Calculated properties

DFT (r2SCAN) predicts that Cu2ZrSc3 (No. 123) (+1.2% (001) biaxial strain) has a lowest zone-center optical phonon frequency (negative if imaginary) of 93.19 cm⁻¹. DFT (r2SCAN) gives LiCuInAlTe4 (I-4) a lowest zone-center optical phonon frequency (negative if imaginary) of 52.38 cm⁻¹, a mean electronic dielectric constant ε_∞ of 7.778 and an orientationally averaged refractive index in the long-wavelength limit of 2.789. DFT (PBEsol) predicts that CuPSe (No. 31) has a lowest zone-center optical phonon frequency (negative if imaginary) of 83.50 cm⁻¹, an electron-phonon coupling parameter of 0.491 and an electron MFP at 300 K of 5.686 nm. DFT (PBEsol) predicts that chalcopyrite zinc germanium diarsenide (+1.2% (001) biaxial strain) has a lowest zone-center optical phonon frequency (negative if imaginary) of 67.09 cm⁻¹. MACE-MPA-0 (machine-learned potential) predicts that chromium gallium carbide (No. 160) has a lowest zone-center optical phonon frequency (negative if imaginary) of 101.5 cm⁻¹. DFT (r2SCAN) gives Au4AgSr2Sb3 (No. 115) (at the lattice parameters of Ba2AgAu4Sb3) a lowest zone-center optical phonon frequency (negative if imaginary) of -40.97 cm⁻¹. GFN1-xTB (tight binding) predicts that Ge3C (No. 156) has a lowest zone-center optical phonon frequency (negative if imaginary) of 60.86 cm⁻¹. DFT (r2SCAN) predicts that CaSrBaF6 (No. 44) has a lowest zone-center optical phonon frequency (negative if imaginary) of 97.50 cm⁻¹, a mean electronic dielectric constant ε_∞ of 2.225 and an orientationally averaged refractive index in the long-wavelength limit of 1.492. In the lab, CaSrBaF6 (alloy, Fm-3m) shows a refractive index of 1.4527 (at 633 nm, prism refractometer). rev-vdW-DF2 gives AlPSiS (No. 156) a lowest zone-center optical phonon frequency (negative if imaginary) of 92.38 cm⁻¹, a lattice thermal conductivity (κ_xx + κ_yy + κ_zz)/3 at 300 K of 37.37 W m-1 K-1, a lattice thermal conductivity perpendicular to the c axis at 300 K of 54.24 W m-1 K-1, a c-axis phonon thermal conductivity κ_ph at T = 300 K of 3.630 W m-1 K-1 and a mean phonon thermal conductivity κ_ph at 300 K, excluding phonon-isotope scattering of 38.04 W m-1 K-1. hybrid DFT (HSE06) predicts that AgPd3Hf2 (No. 99) (uniaxial strain ∥ [001]: +1%) has a lowest zone-center optical phonon frequency (negative if imaginary) of 76.66 cm⁻¹. hybrid DFT (HSE06) predicts that AuV (No. 51) has a lowest zone-center optical phonon frequency (negative if imaginary) of 64.92 cm⁻¹. DFT (PBEsol) gives MoSiC2 (No. 115) (under 2.5 GPa) a lowest zone-center optical phonon frequency (negative if imaginary) of 192.3 cm⁻¹.